DFT results

compound, space group, functional, Cr spin moment [μ_B], measured
AlB2-type chromium diboride, P6/mmm, vdW-DF3-opt2, 1.12, "ordered moment = 0.5 μB (hexagonal C32 (AlB2-type), single crystal, for Cr, neutron scattering)"